Simulation summary

LiBaZr₂F₁₁ (space group I4/m, no. 87) / DFT-r2SCAN / shear modulus G 32.4 GPa / E 83.3 GPa / Poisson's ratio ν 0.29 / density ρ 4.72 g cm⁻³ / bulk modulus of elasticity 65.4 GPa / universal anisotropy index (5G_V/GR + KV/KR − 6) 1.5
Fe3Si (space group P63/mmc) / DFT-r2SCAN / shear modulus G 59.8 GPa / E 160 GPa / Poisson's ratio ν 0.34 / density ρ 7.09 g cm⁻³ / bulk modulus of elasticity 168 GPa / universal anisotropy index (5G_V/GR + KV/KR − 6) 1.1; vs measured: Fe3Si (Fm-3m): shear modulus = 88 GPa (experimental value quoted from Rausch and Kayser), Young's modulus = 200 GPa (polycrystal, 293 K, flexural resonance); Fe3Si (cubic, Fm-3m): density = 7.23 g/cm³
AgZn2InTe4 (space group I-4) / r2SCAN+rVV10 / shear modulus G 19 GPa / E 50 GPa
Mn3Si (space group Pm-3n) / DFT-r2SCAN / shear modulus G 88 GPa / E 193 GPa
CaY₃Zn₄ (space group P4/mmm, no. 123) / DFT-r2SCAN / shear modulus G 38.1 GPa / E 93.6 GPa / Poisson's ratio ν 0.23 / density ρ 5.14 g cm⁻³ / bulk modulus of elasticity 57.8 GPa / universal anisotropy index (5G_V/GR + KV/KR − 6) 0.44
Sc₆AlSn (space group P4/mmm, no. 123) / DFT-r2SCAN / shear modulus G 40.8 GPa / E 102 GPa / Poisson's ratio ν 0.25 / density ρ 3.83 g cm⁻³ / bulk modulus of elasticity 67.8 GPa / universal anisotropy index (5G_V/GR + KV/KR − 6) 0.66
LaAgAuSi₂ (space group I4̄m2, no. 119) / DFT-r2SCAN / shear modulus G 59.4 GPa / E 151 GPa / Poisson's ratio ν 0.27 / density ρ 8.47 g cm⁻³ / bulk modulus of elasticity 108 GPa / universal anisotropy index (5G_V/GR + KV/KR − 6) 0.28
Zr₂CuGe₂ (space group C2/m, no. 12) / DFT-r2SCAN / shear modulus G 80.9 GPa / E 204 GPa / Poisson's ratio ν 0.26 / density ρ 7.55 g cm⁻³ / bulk modulus of elasticity 141 GPa / universal anisotropy index (5G_V/GR + KV/KR − 6) 0.30
BiMnAlO5 (space group Pbam) / r2SCAN+U / shear modulus G 91.8 GPa / E 237 GPa / Poisson's ratio ν 0.29 / density ρ 6.93 g cm⁻³ / bulk modulus of elasticity 184 GPa / universal anisotropy index (5G_V/GR + KV/KR − 6) 0.16
Y₃IrGa₃Ge₂ (space group P6̄2m, no. 189) / DFT-r2SCAN / shear modulus G 64.6 GPa / E 159 GPa / Poisson's ratio ν 0.23 / density ρ 7.66 g cm⁻³ / bulk modulus of elasticity 98.2 GPa / universal anisotropy index (5G_V/GR + KV/KR − 6) 0.43
ZrMoN2 (space group P4/mmm), no spin / DFT-r2SCAN / shear modulus G 121 GPa / E 320 GPa
La₄Ni₂Zn₃ (space group P2/m, no. 10) / DFT-r2SCAN / shear modulus G 21.6 GPa / E 56.8 GPa / Poisson's ratio ν 0.31 / density ρ 6.85 g cm⁻³ / bulk modulus of elasticity 50.2 GPa / universal anisotropy index (5G_V/GR + KV/KR − 6) 0.34
Rb₂NbSCl₅ (space group I4mm, no. 107) / r2SCAN+rVV10 / shear modulus G 9.6 GPa / E 24.7 GPa / Poisson's ratio ν 0.28 / density ρ 3.20 g cm⁻³ / bulk modulus of elasticity 18.8 GPa / universal anisotropy index (5G_V/GR + KV/KR − 6) 0.63
TiPtAl (space group P6₃/mmc, no. 194) / DFT-r2SCAN / shear modulus G 59 GPa / E 158 GPa
TlFeO₃ (space group Pnma, no. 62) / r2SCAN+U / shear modulus G 72.5 GPa / E 192 GPa / Poisson's ratio ν 0.32 / density ρ 8.94 g cm⁻³ / bulk modulus of elasticity 180 GPa / universal anisotropy index (5G_V/GR + KV/KR − 6) 0.12
Nd₂CoPtO₆ (space group P2₁/c, no. 14) / r2SCAN+U / shear modulus G 57 GPa / E 154 GPa
C4H8AgNO4S2 (space group P21/c) / r2SCAN+rVV10 / shear modulus G 7.0 GPa / E 18.8 GPa / Poisson's ratio ν 0.34 / density ρ 2.53 g cm⁻³ / bulk modulus of elasticity 18.2 GPa / universal anisotropy index (5G_V/GR + KV/KR − 6) 1.3
In4Se3S (space group P63mc) / r2SCAN+rVV10 / shear modulus G 15.6 GPa / E 39.7 GPa / Poisson's ratio ν 0.27 / density ρ 5.27 g cm⁻³ / bulk modulus of elasticity 26.2 GPa / universal anisotropy index (5G_V/GR + KV/KR − 6) 1.3
Na₄SnO₃ (space group Cc, no. 9) / DFT-r2SCAN / shear modulus G 24.1 GPa / E 60.0 GPa / Poisson's ratio ν 0.25 / density ρ 3.25 g cm⁻³ / bulk modulus of elasticity 38.5 GPa / universal anisotropy index (5G_V/GR + KV/KR − 6) 0.34
BaU2O7 (space group I4/mmm) / r2SCAN+U / shear modulus G 41 GPa / E 100 GPa
Tb3In5S12 (space group P21/m) / DFT-r2SCAN / shear modulus G 27.0 GPa / E 71.2 GPa / Poisson's ratio ν 0.32 / density ρ 5.26 g cm⁻³ / bulk modulus of elasticity 62.8 GPa / universal anisotropy index (5G_V/GR + KV/KR − 6) 0.98; vs measured: density = 5.4 g/cm³ (monoclinic)
La₂SbTe (space group R3̄m, no. 166) / r2SCAN+rVV10 / shear modulus G 32 GPa / E 80 GPa
AlSi₂ (space group I4₁/amd, no. 141) / DFT-r2SCAN / shear modulus G 29 GPa / E 78 GPa
LuMn₂Ge₂ (space group I4/mmm, no. 139) / DFT-r2SCAN / shear modulus G 53 GPa / E 130 GPa